First-principles data

Crystal; Symmetry; Case; Theory; Result; measured
AlMoSi; Fdd2; -; GGA-PBEsol; resistivity at 300 K of a square wire 8 nm wide 44.1 μΩ cm; -
ReOsO6; P4/mmm; -; r²SCAN; "largest atomic moment 0.50 μB; lead of parallel spins over the best other order -11.5 meV per magnetic atom"; -
HgPbCs2I6; I4/m; -; r²SCAN, of the electrons alone, at long wavelengths; "birefringence 0.046; refractive index 2.404"; -
magnesite (MgCO3); R-3c; at 9 GPa; GGA-PBEsol; "lowest optical phonon at the zone centre (negative if imaginary) 222.8 cm⁻¹; mean lattice thermal conductivity at 300 K 22.46 W/(m K); lattice thermal conductivity across the c axis at 300 K 22.36 W/(m K); lattice thermal conductivity along the c axis at 300 K 22.66 W/(m K); mean lattice thermal conductivity at 300 K with a single isotope of each element 22.87 W/(m K)"; MgCO3 (magnesite, R-3c) at ambient pressure: thermal conductivity 5.83 W/(m K) (polycrystal, 298 K), thermal conductivity 5.83 W/(m K)
zinc-blende ZnS; -; at 5 GPa; PET-OMAD-S (machine-learned potential); "shear modulus (Hill average) 32.25 GPa; Young's modulus (Hill average) 87.20 GPa; elastic constant C11 122.7 GPa; elastic constant C12 85.77 GPa; elastic constant C44 46.88 GPa; Poisson's ratio (Hill average) 0.352"; "ZnS (F-43m) at ambient pressure: Young's modulus 74.5 GPa (Cleartran grade), Poisson's ratio 0.32 (polycrystal, 298 K, multispectral grade, vapor deposited); ZnS (cubic, F-43m) at ambient pressure: C11 107.9 GPa (single crystal, 298 K), C44 44.83 GPa (single crystal, 300 K, ultrasonic); ZnS (sphalerite, F-43m) at ambient pressure: shear modulus 31.5 GPa (298 K); ZnS (zinc blende, F-43m) at ambient pressure: C12 62.7 GPa"
Ti2ThBaO6; P-1; -; r²SCAN+U; density 7.15 g/cm³; -
TiTaNbC3; I4mm; -; GGA-PBEsol; bulk modulus 312 GPa; -
ZrSe2; R-3m; -; HSE06+D3; volume 24.6 Å³/atom; -
Fe2CuNaS4; Cm; -; r²SCAN; formation energy -0.68 eV/atom; -
CaSiAsBr3; P3m1; temperature: 300, carriers: holes, doping: 19; phonons at Γ and the response to a field (r²SCAN+D3); "static permittivity, as AMSET was given it 6.2; polar phonon's effective energy 30 meV"; -
Sr2NiMoO6; I4/m; -; GGA-PBE; "density 5.72 g/cm³; energy above competing phases 55 meV/atom; cohesive energy 5.52 eV/atom"; -
α-MgH2; P4_2/mnm; carriers: holes; full matrix elements in PBEsol, on HSE06's bands; hole mobility from full matrix elements 12 cm²/(V s); -
bct In; -; -; GGA-PBEsol; "resistivity times mean free path, ρλ (in the basal plane) 6.687 10⁻¹⁶ Ω m²; resistivity times mean free path, ρλ (along c) 7.515 10⁻¹⁶ Ω m²"; -
YCu4Au; F-43m; -; r²SCAN; "density 10.16 g/cm³; energy above competing phases -17 meV/atom; cohesive energy 4.20 eV/atom; states at Fermi level 0.55 per eV per atom"; -
Be3As2; P4_2/nmc; -; r²SCAN; "density 3.96 g/cm³; cohesive energy 3.60 eV/atom"; -
Cr3C; Pnma; -; r²SCAN; bulk modulus 194 GPa; -
LiCaN; Pnma; -; r²SCAN; volume 14.1 Å³/atom; -
body-centered cubic Au; -; -; EAM (force field); volume 17.3 Å³/atom; Au (Fm-3m): volume 16.96 Å³/atom (diffraction)
ordered AlP0.5Sb0.5; P3m1; -3% equibiaxial strain in (0001); LDA; theoretical smallest direct gap 0.314 eV; -
ScAlN2; R-3m; +1.6% biaxial strain in the (0001) plane, other dimensions held; GGA-PBEsol; theoretical band gap 0.68 eV; -
Zn2MgO3; I4/mmm; uniaxial strain ∥ [001]: -2.25%; PET-OMat-S (machine-learned potential); "energy relative to the unstrained cell 2.480 meV/atom; uniaxial stress, positive in tension -3.568 GPa"; -
rock-salt TiC; Fm-3m; at 6 GPa; MEAM (force field); volume 10.5 Å³/atom; TiC (Fm-3m) at ambient pressure: volume 10.13 Å³/atom (diffraction)
CaTlI3; Pm-3m; -; r²SCAN+rVV10; "density 4.73 g/cm³; energy above competing phases 144 meV/atom; cohesive energy 3.05 eV/atom"; -
Na2O2; P-62m; start: r²SCAN; GW (G0W0 from r²SCAN); theoretical band gap 5.99 eV; -
IrHf2; I4/mcm; -; GGA-PBEsol; density of states within about 0.4 eV of the Fermi level 0.958 states/eV per atom; -
NiLaH4; Cmcm; -; r²SCAN; volume 9.5 Å³/atom; -
CdMgCa; P4/nmm; wavelength: 1000, thickness: 10; PBEsol, for the best-conducting or the mean polarisation; energy of the lowest plasmon for the best-conducting or the mean polarisation 8.47 eV; -
antiperovskite BiSr3N; -; -; HSE; "theoretical least direct gap 0.94 eV; density 5.68 g/cm³; energy above competing phases -153 meV/atom"; band gap 0.89 eV (powder, diffuse reflectance)
PdBe2S3; P-4m2; -; HSE; theoretical band gap 2.05 eV; -
AuPO4; C2/c; -; r²SCAN; "density 5.70 g/cm³; energy above competing phases -123 meV/atom; cohesive energy 4.46 eV/atom"; -
gamma-CuI; F-43m; -; GGA-PBEsol; "lattice constant a 5.943 Å; density 6.027 g/cm³; mean distance to the nearest neighbour 2.573 Å; mean distance from I to its 4 nearest neighbours 2.573 Å"; a = 6.059 Å (marshite), density 5.65 g/cm³ (298 K)
AuPb3S4; I4/mmm; -; r²SCAN+rVV10; formation energy -0.50 eV/atom; -